DFT results

Ti3W2O12 (Pbcn) was studied in r²SCAN, where its mean electron mass equals 1.20 m_e.
La2Zr2O7 (Fd-3m) was studied in r²SCAN, where its energy of formation equals -3.81 eV/atom. Experiment gives La2Zr2O7 (Fd-3m) a formation enthalpy of -4102 kJ/mol (powder, 298 K, high-temperature oxide melt drop solution calorimetry).
Sr2YMnS5 (Cmc21) was studied in r²SCAN, where its mean phonon frequency equals 175 cm-1, its Debye temperature of the mean phonon frequency equals 337 K, its widest phonon gap equals 28 cm-1, its zero point energy equals 32.6 meV/atom and its isochoric specific heat at 298 K equals 0.436 J/(g K).
Within r²SCAN, a Rb2Mn3O4(001) slab (Ibam) is found to have a surface energy of 0.39 J/m2.
K2S3 (Cmc2_1) (evaluated at temperature T = 300 K) was studied in r2SCAN+rVV10, where its frequency below which heat is carried (50%) equals 47 cm-1 and its frequency below which heat is carried (90%) equals 100 cm-1.
Within HSE06, Nb on Ti's site in SrTiO3 (R-3c) (remark: By its imaginary polar vibration the perfect crystal would distort at 0 K, and these numbers are for the undistorted form) is found to have a transition level above valence band (+1/0) of 3.40 eV and a transition level below conduction band (+1/0) of 0.00 eV.
Na5LiFe2(CO3)2(PO4)2 (Pm) was studied in r2SCAN+U, where its energy above hull equals 11 meV/atom and its density equals 3.02 g/cm³.
SrLaCoFeO6 (Cm) was studied in r2SCAN+U, where its density equals 6.37 g/cm³.
Within HSE06, Nb2O3 (R-3) is found to have a calculated band gap of 0.49 eV.
Mn2VO3(PO4) (Cm) was studied in r2SCAN+U shifted to the HSE06 gap, where its refractive index at 589 nm (at 6° from a) equals 2.06, its refractive index at 589 nm (along b) equals 2.28 and its refractive index at 589 nm (nearly perpendicular to the ab plane) equals 2.29.
Within PBEsol, In2Ga3P4Sb (Cm) (uniaxial strain ε = +1.2% along [010]) is found to have a mean electron mass of 0.06 m_e.
Within r²SCAN, Sr8Rh3RuO16 (I-4) is found to have a net moment of 0.17 μB/atom.
Within r²SCAN, the (Mg_Nb + Nb_Mg) defect complex in Mg3Nb2O8 (Cmce) (charge: 0) is found to have an energy to exchange two nearby atoms of 3.60 eV.
Within r²SCAN, LaZn2Sn2 (Cmcm) is found to have an electrons per atom (filled shells, Sn 5s) of 1.5, a band centre from the Fermi level (filled shells, Sn 5s) of -7.06 eV, an electrons per atom (filled shells, Sn 5p) of 2.8 and a band centre from the Fermi level (filled shells, Sn 5p) of -2.27 eV.
Tl2CuCl3F (Cmmm) was studied in HSE06, where its sizes of the largest moments within atomic spheres (Cu) equals 0.75 μB.
La2ScSi2 (Immm) was studied in r²SCAN, where its field gradient Vzz (La) equals -5.35 ×10²¹ V/m², its field gradient's asymmetry (La) equals 0.25, its quadrupole coupling size (La) equals 26.7 MHz, its highest NQR line (La) equals 5.68 MHz, its field gradient Vzz (Sc) equals 3.81 ×10²¹ V/m² and its field gradient's asymmetry (Sc) equals 0.50.
Within evGW@r2SCAN, KTlCl4 (I4_1/a) ((100)-plane biaxial strain: +4.5%) is found to have a calculated smallest direct gap of 6.077 eV.
U2PtC2 (I4/mmm) was studied in r²SCAN, where its net moment equals 0.65 μB/atom.
Re (Pm-3n) was studied in AM05, where its density of states within about 0.2 eV of the Fermi level equals 1.020 states/eV per atom.
AlB2-type YSi2 was studied in r2SCAN+rVV10, where its lattice constant a equals 4.059 Å and its lattice constant c equals 3.984 Å. Experiment gives it a = 3.85, c = 4.14 Å (diffraction).
Within r²SCAN, Sc2GaGe2 (P4/mbm) is found to have a states at the Fermi level per eV per atom of its element (Sc 3d) of 0.61, a states at the Fermi level per eV per atom of its element (Ga 4s) of 0.27, a states at the Fermi level per eV per atom of its element (Ga 4p) of 0.18, a states at the Fermi level per eV per atom of its element (Ge 4s) of 0.063 and a states at the Fermi level per eV per atom of its element (Ge 4p) of 0.20.
A neutral vacancy on the C sublattice (V_C) in LuNbC2 (R-3m) (in the carbon-rich limit) was studied in r²SCAN, where its defect formation energy equals 0.62 eV.
Within LDA, NaO2Cl (Cmcm) is found to have a mean electron mass of 0.60 m_e.
Within r²SCAN, V3ZnC2 (P6_3/mmc) is found to have a log moment slope with log volume of 24.0 and a hydrostatic bulk modulus of 192 GPa.
Within r²SCAN, Zr4AuZn3 (Pmm2) is found to have a volume of 19.2 Å³/atom.
Within HSE06, Rb4CdCl6 (R-3c) is found to have a calculated band gap of 5.45 eV.
Within PBEsol+SOC, Y2ZnPt3 (R-3m) is found to have a calculated band gap of 0.00 eV.
Mg4ZnO5 (C2/m) was studied in a fit to the RPA's screening (on r2SCAN's bands), where its inverse range of the screening equals 1.47 Å⁻¹.
orthorhombic perovskite CaZrO3 ((010)-plane biaxial strain: +0.8%) was studied in HSE06, where its volume equals 13.0 Å³/atom. As measured, unstrained CaZrO3 (Pnma) has a volume of 12.87 Å³/atom (diffraction).
An isolated sheet of Mg2Al2Se3Te2 (P-3m1) (1 layer thick) was studied in PBEsol+D3(BJ), where its cleavage energy equals 0.49 J/m2.
Cu2OF2 (Fddd) was studied in r²SCAN, where its nearest neighbours (Cu–O) equals 1.89 Å and its nearest neighbours (Cu–F) equals 1.93 Å.
LaPdZnGe2 (I-4m2) was studied in r²SCAN, where its resistivity times mean free path along worst axis equals 23.1 ×10⁻¹⁶ Ω m².